crystal  space group  method  spin moment of Fe [μB]  measured
CuAl2-type Fe₂B  -  vdW-DF-cx  1.78  ordered moment 1.9 μB (tetragonal CuAl2-type, for Fe)
Fe2TiO4  Imma  BEEF-vdW  3.34  Fe2TiO4 (phase not stated): ordered moment 4.2 μB (for Fe, 4.2 K)